monoclinic InTlSc₂Se₄ (P2/m)
functional: DFT-LDA
formation energy per atom: -1.2 eV per atom

tetragonal AlZn₂Sr₅ (I4/mcm)
functional: r²SCAN
remark: metallic, and in good metals electrons carry most of the heat
ratio of bulk to shear moduli (K/G): 1.72
longitudinal sound velocity: 3.52 km s⁻¹
vt: 2.01 km s⁻¹
average elastic wave velocity vm: 2.23 km s⁻¹
TD: 201 K
minimum lattice thermal conductivity: 0.38 W/(m·K)

trigonal RhBa₂ (P-3m1), same cell size and shape as Ba₂Au
functional: SOGGA
density of electronic states g(E) within roughly 0.2 eV on either side of the Fermi level: 0.750 states/eV per atom
mean Fermi velocity ⟨vF⟩: 3.997 10⁵ m/s

AgMoO2(PO4) (P21/c), Ta on Mo's site
functional: r2SCAN, against HSE06's band edges
acceptor charge transition level referenced to the VBM: 1.30 eV
depth of the deepest CTL from the closest band edge: 1.30 eV
defect-related photoluminescence (PL) peak energy: 1.24 eV
classical capture barrier height in the configuration coordinate diagram: 0.47 eV

Pd3Pt2Cu6 (R-3m)
functional: r²SCAN
elastic shear modulus: 70.1 GPa
modulus of elasticity in tension: 187 GPa
Poisson ratio (ν): 0.33
mass per unit volume: 12.4 g cm⁻³
K: 189 GPa
A^U: 0.97

2H delafossite CuYO₂, (21-30) surface, CuO₂ termination above 2 Y, from the bulk band edges
functional: r²SCAN
surface electron affinity: 1.5 eV

orthorhombic Rb₂As₃ (Fmmm)
functional: r2SCAN+rVV10
ε(0): 8

rhombohedral BiAl₂Se (R-3m)
functional: PET-MAD-S 1.6 (machine-learned potential)
remark: without LO-TO splitting
highest Γ-point phonon frequency: 274 cm^-1

hexagonal AuAgK₂Te₂ (P-6m2), for T = 300 K
functional: r2SCAN+rVV10
κ-weighted median phonon group velocity for transport along the most conductive direction: 1.5 km s⁻¹
τ_median of heat carriers along the axis of largest κ: 11 ps

tetragonal ordered Mg₀.₄Cd₀.₂Zn₀.₄Se (I-4m2), (100) surface, 4.1 Å thick layer
functional: r²SCAN
surface electron affinity: 3.3 eV

tetragonal PdCoLa₂N (P4/mmm)
functional: r²SCAN
K0: 102 GPa

tetragonal ordered Mg₀.₅Zn₀.₅Te (P-4m2)
functional: DD-RSH-CAM
calculated band gap: 2.8 eV

monoclinic Sn₂SiS₄ (P2₁/c)
functional: r2SCAN+rVV10
E_hull: 4 meV per atom
E_coh: 4.06 eV per atom
mass per unit volume: 3.71 g cm⁻³
DFT+SOC formation energy: -0.614 eV per atom
expt.: density 3.869 g/cm³ (monoclinic, X-ray density)

film of MoSe₂(0001) on BaAgP(0001)
functional: r2SCAN+rVV10
interface separation energy: 0.623 J/m²
shortest nearest-neighbour distance across the interface: 3.25 Å
interface dipole: 2.63 eV

rhombohedral C₅₁S (R3)
functional: HSE
mass per unit volume: 3.58 g cm⁻³
formation energy with respect to competing phases: 278 meV per atom

monoclinic NaBC₆H₃F₅ (P2₁)
functional: r2SCAN+rVV10
average volume per atom: 11 Å³ per atom
expt.: volume 11.77 Å³/atom (173 K, diffraction)